DFT results

We ran r2SCAN+U on a neutral vacancy on the vanadium sublattice in calcite-type vanadium borate (No. 167) (vanadium chemical potential at its upper limit) and found that its formation energy is 7.05 eV. When holes in silver sulfide (No. 63) is calculated with HSE06 + SOC, the highest power factor over relaxation time (300 K) is 31 ×10¹⁰ W/(m K² s), the highest power factor over relaxation time (600 K) is 78 ×10¹⁰ W/(m K² s) and the highest power factor over relaxation time (900 K) is 110 ×10¹⁰ W/(m K² s). When rock-salt zirconium nitride (No. 225) (ε_biax = +0.8% in the (110) plane) is calculated with DFT-PBEsol, the volume is 11.9 Å³/atom. Measurements on unstrained ZrN (Fm-3m) find a volume of 11.99 Å³/atom (diffraction). We ran r2SCAN + SOC on n-type carriers in lanthanum arsenate (No. 88) and found that its Seebeck coefficient at 600 K (doping 1e+18 per cm³) is -745 μV/K, its Seebeck coefficient at 600 K (doping 1e+19 per cm³) is -547 μV/K, its Seebeck coefficient at 600 K (doping 1e+20 per cm³) is -354 μV/K and its Seebeck coefficient at 600 K (doping 1e+21 per cm³) is -174 μV/K. We ran PET-OMat-S (machine-learned potential) on GaNiPtHf (No. 187) and found that its shear modulus (Hill average) is 58.85 GPa, its Young's modulus (Hill average) is 157.9 GPa, its elastic constant C11 is 244.8 GPa, its elastic constant C12 is 142.9 GPa, its elastic constant C13 is 110.4 GPa and its elastic constant C33 is 277.6 GPa. We ran DFT-r2SCAN on melt-quenched amorphous Ni–Zr (78 at.% Ni and 22 at.% Zr) (remark: a learned potential made the glass) and found that its density is 8.485 g/cm³ and its formation energy is -0.247 eV/atom. When P213 CoSi(110) on Ia-3 Dy2O3(110) is calculated with r2SCAN+rVV10 (remark: this method failed a lab check: work of separation), the work of separation is 1.43 J/m². When Ge2SnSiO8 (Pmmm) (-1% uniaxial strain along [001]) is calculated with evGW0@PBEsol, the computed band gap is 4.19 eV. When HoSe₂ (No. 129) is calculated with DFT-r2SCAN, the mean Bader charge (Ho) is 1.89 e and the mean Bader charge (Se) is -0.94 e. We ran r2SCAN+rVV10 on C12H20F2GeN2O2 (C2/c) and found that its mean Bader basin volume (N) is 11.5 Å³, its mean Bader basin volume (H) is 6.3 Å³, its mean Bader basin volume (Ge) is 7.7 Å³, its mean Bader basin volume (C) is 7.9 Å³, its mean Bader basin volume (O) is 16.2 Å³ and its mean Bader basin volume (F) is 16.5 Å³. We ran DFT-r2SCAN on MnP-type zirconium monotelluride (No. 62) (under 1 GPa pressure) and found that its longest distance from Te to its first shell of neighbours is 3.078 Å and its change in volume is -1.079 %. We ran DFT-r2SCAN on Y3AgAl3Ge2 (P-62m) and found that its resistivity times mean free path along worst axis is 32.6 ×10⁻¹⁶ Ω m².